First-principles data

Q: What does PBE+D3(BJ) give for AlB₂N₃ (#119) (remark: doubtful)?
A: The mh* (harmonic average over directions) is 0.800 m₀.

Task: estimate the DFT-PBEsol result for gallium phosphide (0.5 GPa).
Answer: mh* (harmonic average over directions) 0.207 m₀, G_Hill 52.93 GPa, Hill Young's modulus EH 132.0 GPa, stiffness matrix element C11 136.3 GPa and stiffness matrix element C12 62.07 GPa
As measured, GaP (F-43m) at ambient pressure has a shear modulus of 55.3 GPa (isotropic average of measured elastic constants) and a Young's modulus of 139 GPa (polycrystal, 298 K). As measured, GaP (sphalerite, F-43m) at ambient pressure has a hole mass of 0.67 m_e. As measured, GaP (zinc blende, F-43m) at ambient pressure has a C12 of 65.2 GPa. As measured, GaP (zincblende, F-43m) has a C11 of 141.2 GPa (single crystal, 300 K, n-type, 1-8e16 cm-3).

Task: estimate the GFN1-xTB (tight binding) result for B2NP (Pmm2) (at 0.5 GPa) (remark: doubtful).
Answer: mh* (harmonic average over directions) 0.499 m₀

Q: What does DFT-PBEsol give for 2H delafossite copper gallium oxide (+2% isotropic strain within the (0001) plane) (remark: doubtful)?
A: The mh* (harmonic average over directions) is 3.220 m₀.

Q: What does DFT (LDA) give for SrCaHf₂O₆ (#121) ((001) biaxial strain, ε∥ = -3.6%, ε⊥ = 0) (remark: doubtful)?
A: The mh* (harmonic average over directions) is 0.751 m₀.

Task: estimate the DFT-PBEsol result for GaAlP2 (P3m1).
Answer: mh* (harmonic average over directions) 0.320 m₀, G_Hill 47.75 GPa, Hill Young's modulus EH 120.8 GPa, stiffness matrix element C11 155.9 GPa and stiffness matrix element C12 57.10 GPa

Task: estimate the DFT-PBE result for PbHfTa2Se8 (Cm) (remark: doubtful).
Answer: mh* (harmonic average over directions) 1.792 m₀

Task: estimate the PW91 result for hexagonal lanthanum oxysulfide.
Answer: mh* (harmonic average over directions) 1.593 m₀

Q: What does GFN1-xTB (tight binding) give for diamond (carbon) (+1% isotropic strain within the (001) plane)?
A: The mh* (harmonic average over directions) is 0.420 m₀, the ΔE vs. the undeformed cell is 4.089 meV/atom and the average of the two in-plane principal stresses (tension taken as positive) is 11.61 GPa.
Experiment gives unstrained C (diamond, Fd-3m) a hole mass of 1.1 m_e (300 K).

Task: estimate the DFT (LDA) result for a 2D sheet of In₂SeS (in-plane uniaxial ε = +1%, ⊥ shortest lattice translation) (remark: doubtful).
Answer: mh* (harmonic average over directions) 3.096 m₀

Q: What does DFT-PBE give for aluminum arsenide (+1.6% isotropic strain within the (111) plane)?
A: The mh* (harmonic average over directions) is 0.228 m₀.

Task: estimate the PBE+D3(BJ) result for Al₃AsSb₂ (#44).
Answer: mh* (harmonic average over directions) 0.204 m₀